At the r2SCAN+rVV10 level, P6_422 TaSi2(10-10)/Cmc2_1 Ag2GeS3(100) shows a shortest distance across the interface of 2.27 Å and an interfacial dipole of -1.49 eV.
Experimentally, InS (orthorhombic, Pnnm) at ambient pressure has an electron mass of 0.4 m_e. At the TASK level, InS (P63/mmc) (at 8 GPa) (remark: doubtful) shows an electron effective mass of 0.45 m0.
According to r²SCAN, SrAu11Sn (C2/m, monoclinic) has a Bader volume averaged over Sr sites of 18.4 Å³, a Bader volume averaged over Au sites of 20.2 Å³ and a Bader volume averaged over Sn sites of 17.1 Å³.
At the PET-MAD-S 1.6+D3(BJ) (machine-learned potential) level, Sc3Ag3TeSe5 (P31m, trigonal) shows a heat of formation of -1.24 eV/atom.
At the r2SCAN+rVV10 level, Y4AlSe3 (Cmmm, orthorhombic) shows a Bader volume averaged over Y sites of 16.7 Å³, a Bader volume averaged over Al sites of 34.3 Å³ and a Bader volume averaged over Se sites of 32.0 Å³.
According to r2SCAN+rVV10, SrLaCuTe3 (P21/m) has an abs(CQ) for La of 9.78 MHz, a highest pure quadrupole resonance frequency of lanthanum of 2.08 MHz, an EFG Vzz (Cu) of 1.40 ×10²¹ V/m², an asymmetry parameter of the electric field gradient at Cu of 0.09, an abs(CQ) for Cu of 7.45 MHz and a highest pure quadrupole resonance frequency of copper of 3.73 MHz.
According to r2SCAN+U, NaCu4(AsO4)3 (C2/c) has a Néel temperature TN of 42 K, a mean-field estimate of the ordering temperature of 117 K, a Curie–Weiss temperature of -109 K, a magnon bandwidth of 83 meV, a maximum magnon velocity of 11 km/s and a spin-wave velocity along the slowest direction of 3.3 km/s.
According to r2SCAN+rVV10 with HSE06 band edges, C vacancy in AgC6F5 (Cmcm) (site 4c at 0 0.4 0.25) (remark: further charges may be stable) has an acceptor ionization energy (0/-) of 2.12 eV, a trap depth Ec − Et (0/-) of 1.88 eV, a trap level Et − Ev (-/2-) of 3.54 eV and a trap depth Ec − Et (-/2-) of 0.45 eV.
When CsLu7S11 (Cmce) is measured, the volume is 25.13 Å³/atom (293 K, diffraction). According to PBE+D3, CsLu7S11 (Cmce, orthorhombic) has a volume per atom of 24.6 Å³ per atom.
According to HSE06, Zn2Cr5(PO4)6 (P-1) has a magnitude of the largest Cr magnetic moment within atomic spheres of 3.14 Bohr magnetons.
According to r2SCAN+rVV10, CaLa2As2 (P4/mbm) has a heat of formation of -1.46 eV/atom.
According to r2SCAN+rVV10, Au2P2S6 (C2/m, monoclinic) has a volume per atom of 21.7 Å³ per atom.
Experimentally, C10H10O2S2 (C2/c) has a volume of 10.54 Å³/atom (153 K, diffraction). At the HSE06+D3 level, C10H10O2S2 (C2/c, monoclinic) shows a volume per atom of 10.5 Å³ per atom.
According to r²SCAN, Cu2InGaS4 (I-4) (at 300 K) has a single-grain lattice thermal conductivity κl (a axis, 100 nm grain) of 3.3 W/mK, a b-axis lattice thermal conductivity of a single 100 nm grain of 3.3 W/mK and an intragranular κ_lat along the c axis (grain size 100 nm) of 3.1 W/mK.
At the r2SCAN with HSE06 band edges level, P on Si's site in SrSiO3 (Pm-3m) shows an emission linewidth at room temperature for hole capture by the -1 charge state of 0.89 eV.
According to r2SCAN+U, Mn3Fe2V(PO4)6 (P1, triclinic) has a G of 55.2 GPa, a Young modulus of 146 GPa, a Poisson's ratio ν of 0.32, a density of 3.47 g cm⁻³, a bulk modulus B of 134 GPa and an AU of 0.24.